Calculated properties

## AgCdInS$_{3}$ in Cm, #8
DFT-HSE06 results
unit-cell parameter a: 13.74 Å
unit cell dimension b: 4.103 Å
unit-cell parameter c: 5.915 Å
calculated density: 4.759 g/cc
mean nearest-neighbour distance: 2.482 Å
β angle of the conventional unit cell: 115.5 °

## C15 ZrZn2 in Fd-3m
r²SCANh results
unit-cell parameter a: 7.360 Å
lab value: a = 7.396 Å (C15 Cu2Mg type)

## Ba$_{3}$Zr$_{2}$S$_{7}$ in P4$_{2}$/mnm, #136
MS2 results
unit-cell parameter a: 7.121 Å
unit-cell parameter c: 25.337 Å
lab value: a = 7.079, c = 25.437 Å (n=2 Ruddlesden-Popper, with octahedral rotation, single crystal, single-crystal X-ray diffraction)

## InGa$_{4}$P$_{3}$As$_{2}$ in I-4m2, #119, Se dopant on an As site (Se$_{As}$), 1/6 substitution
DFT-r2SCAN results
unit-cell parameter a: 3.981 Å
unit-cell parameter c: 28.32 Å
mean dopant-site bond length (CN = 4): 2.617 Å
relative change in volume per atom: 0.871 %